[G0W0 with the Bethe-Salpeter equation (from r2SCAN)] monoclinic B1 Be1 Li1 O3 [P2₁, #4]: lowest G₀W₀-BSE excitation energy at Q = 0 = 10.60 eV, calculated E_b of the optical-gap exciton = 0.99 eV
[r2SCAN, of the electrons alone] rhombohedral N2 Th1 Zn1 [R3̄m, #166]: birefringence = 0.088, RI = 2.478
[PBE] Pt2Al3 [P-3m1], at 10 GPa: V/N = 15 A^3/atom
[HSE06] rhombohedral Li2 O6 Ti1 W1 [R3, #146]: calculated smallest direct band-gap energy E_g,dir = 5.33 eV, calculated band gap including spin-orbit coupling = 5.19 eV, density = 5.38 g/cc, E_hull (compound itself excluded from the hull) = 45 meV atom⁻¹
[r2SCAN] trigonal Mo₆C₂H [P3̄1m, #162]: net magnetic moment μ = 0.0 Bohr magnetons per atom
[r2SCAN] rhombohedral Ba3 Bi4 O12 Rb1 [R32, #155]: transparency bandwidth above the lowest plasmon energy = 0.55 eV, width of the photon-energy range with indefinite permittivity = 0.00 eV, chroma = 19, CIE L* = 32, a* (+ red, − green) = -10, yellowness (b*) = -17
[G0W0@r2SCAN] Li4ScTaO6 [Immm]: smallest direct quasiparticle gap from G0W0 on top of r2SCAN = 5.95 eV, energy of the minimum direct gap above E_g in r²SCAN-based G₀W₀ = 0.05 eV
[PBEsol] L10 PtZn, at 2.5 gigapascals: V/N = 14 A^3/atom [expt.: PtZn (P4/mmm) at ambient pressure: volume 14.40 Å³/atom (diffraction)]
[r2SCAN] rhombohedral F6 Ge1 Pb1 [R3̄m, #166]: V/N = 24 A^3/atom
[VASP (PBE+U)] Sr–O center in GaN: defect level position above E_v = 0.5334 eV, log10 hole capture coefficient = -6.50 cm³/s, DLTS peak temp. = 246 K, E_PL = 2.27 eV
[r2SCAN] tetragonal Ca1 Ga2 H2 Yb2 [I4/mmm, #139]: density = 6.81 g/cc, cohesive energy = 2.98 eV per atom, DOS at the Fermi level = 0.644 per eV per atom
[PET-OMAD-S (machine-learned potential)] tetragonal Al2 As4 In1 Y1 [P4/mmm, #123]: isotropic shear modulus μ (Hill approximation) = 33.41 GPa, polycrystalline Young's modulus (Hill) = 87.65 GPa, elastic stiffness constant C11 = 128.6 GPa, elastic stiffness constant C12 = 68.77 GPa, elastic stiffness constant C13 = 37.92 GPa, elastic stiffness constant C33 = 151.8 GPa
[r2SCAN] rhombohedral Ga2 La1 Si2 [R3̄m, #166]: incompressibility = 69 GPa
[r2SCAN] LiMg2IO6 [R3]: low-frequency dielectric constant = 9
[HSE06] tetragonal Ho1 Li1 O2 [I4₁/amd, #141] (remark: 4f levels left out): calculated smallest direct band-gap energy E_g,dir = 5.91 eV
[r2SCAN] tetragonal B1 Be6 C2 Ni1 [I4/mmm, #139], NSP calculation: ΔE_f = -0.1 eV per atom
[r2SCAN+rVV10] SrZrP2 [R-3m]: V/N = 23 A^3/atom
[r2SCAN+U] rhombohedral Be2 Cr1 Li1 O4 [R3̄m, #166]: density = 3.73 g/cc, E_hull (compound itself excluded from the hull) = 75 meV atom⁻¹
[PBE+D3(BJ)] β-tin [I4₁/amd, #141], at 4.5 gigapascals: V/N = 26 A^3/atom [expt.: Sn (I41/amd) at ambient pressure: volume 27.06 Å³/atom (298 K, diffraction)]
[PBEsol with the coupling to phonons] orthorhombic Li1 Rh3 [Imm2, #44]: linear specific heat coefficient = 11.37 mJ/(mol K²)
[PBEsol] zinc-blende cadmium selenide [F4̄3m, #216], uniaxial strain ε = -1.6% along [001]: incompressibility = 53 GPa [expt.: unstrained CdSe (P63mc): bulk modulus 55 GPa]
[r2SCAN] hexagonal Al3 Ni2 Ru1 Th3 [P6̄2m, #189]: V/N = 20 A^3/atom
[PBEsol] Ti2CS [P63/mmc], +1% biaxial strain in the (0001) plane: near-Fermi-level density of states (DOS, window half-width ≈ 0.2 eV) = 0.253 states/eV per atom, strain-induced change in total energy = 3.027 meV atom⁻¹, mean biaxial stress (tension positive) = 3.820 GPa
[r2SCAN] trigonal Al2 As3 Ga1 [P3m1, #156], (0001)-plane biaxial strain: +1.2%: frequency of the lowest Γ-point optical mode (negative values denote imaginary frequencies) = 64.67 1/cm
[phonons alone in PBEsol, at 300 K, with spin-orbit coupling] rhombohedral Cu1 Li1 Pt2 [R3̄m, #166]: phonon-limited electrical resistivity at 300 K including spin-orbit coupling = 5.65 μΩ·cm, electron mean free path at 300 K including spin-orbit coupling = 18.7 nm
[PBEsol+DMFT at 600 K with no U on the anions] tetragonal Fe4 O11 Sr4 [P4/mmm, #123], double counting: following, kelvin: 600: spectral weight on magnetic ions normalised to the total at the poorer edge of the DMFT energy gap, assigned 0 if there is no gap or a broad band sets it = 0.0 %
[optB86b-vdW] tetragonal Ba2 Mo1 O5 [P4mm, #99]: net magnetic moment μ = 0.0 Bohr magnetons per atom
[r2SCAN] LiLa2O2(AsO4) [C2]: density = 5.41 g/cc, E_hull (compound itself excluded from the hull) = 41 meV atom⁻¹, cohesive energy = 5.75 eV per atom
[LDA] CuAu-ordered InGaP₂: CBM effective mass = 0.09 m_e [expt.: InGaP2 (alloy, F-43m): electron mass 0.092 m_e (film, optically detected cyclotron resonance)]
[rev-vdW-DF2] tetragonal K4 Na2 O1 [I4/mmm, #139]: ΔE_f = -0.5 eV per atom
[vdW-DF3-opt2] tetragonal Sn1 Te1 Zr1 [P4/nmm, #129]: V/N = 24 A^3/atom
[r2SCAN] YCd2SbO6 [R3]: density = 6.70 g/cc, E_hull (compound itself excluded from the hull) = 6 meV atom⁻¹, cohesive energy = 4.67 eV per atom